Computed values

r2SCAN+rVV10 run on trigonal Ce₂PI₂ (P3̄m1, no. 164) finished: atomic volume = 34.1 Å^3/atom
r2SCAN+rVV10 run on tetragonal Ag₃SbSe₄ (I4̄2m, no. 121) finished: atomic volume = 27.1 Å^3/atom
PET-OMAD-S+D3(BJ) (machine-learned potential) run on KBiSSe (R3m), R3m order with 50% unlike pairs finished: atomic volume = 26.8 Å^3/atom
SOGGA run on L10 IrTa finished: atomic volume = 15.5 Å^3/atom; vs expt.: IrTa (Pmma): volume = 15.47 Å³/atom (diffraction)
r2SCAN run on tetragonal Os₂LaGeSi (I4mm, no. 107) finished: atomic volume = 18.4 Å^3/atom
MACE-MPA-0 (machine-learned potential) run on triclinic Ag₂Sn₃PbAs₆ (silver tin lead arsenide) (P1, no. 1) finished: atomic volume = 29.0 Å^3/atom
r2SCAN run on AuNbF6 (R-3) finished: atomic volume = 16.2 Å^3/atom
r2SCAN+SOC run on rhombohedral intermetallic TiTa₄ (R3̄m, no. 166), under biaxial strain of -2.4% in the (0001) plane finished: atomic volume = 17.4 Å^3/atom
rigid-ion Morse (force field) run on SrAl4O7 (C2/c), -1% uniaxial strain along [010] finished: atomic volume = 12.5 Å^3/atom; vs expt.: unstrained SrAl4O7 (C2/c): volume = 13.03 Å³/atom (diffraction)
r2SCAN run on tetragonal MgNaBN₂ (I4̄m2, no. 119), uniaxially strained by -1.5% along [001] finished: atomic volume = 14.7 Å^3/atom
r2SCAN run on hexagonal AgNbS₂ (silver niobium sulfide) (P6₃/mmc, no. 194) finished: atomic volume = 19.1 Å^3/atom
MACE-MPA-0 (machine-learned potential) run on Ba2H2O2BrCl (P3m1), 1 + 1 superlattice finished: atomic volume = 23.9 Å^3/atom
PBE0 run on marcasite-type ruthenium diantimonide (Pnnm, no. 58) finished: atomic volume = 21.0 Å^3/atom; vs expt.: volume = 21.05 Å³/atom (diffraction)
r2SCAN run on monoclinic BaMn₃O₆ (barium manganese oxide) (C2/m, no. 12) finished: atomic volume = 11.5 Å^3/atom
r2SCAN run on tetragonal Ru₄PdSi₅ (ruthenium palladium silicide) (P4/mmm, no. 123) finished: atomic volume = 12.7 Å^3/atom
HSE03 run on Cu2Au2Ag (C2/c) finished: atomic volume = 15.5 Å^3/atom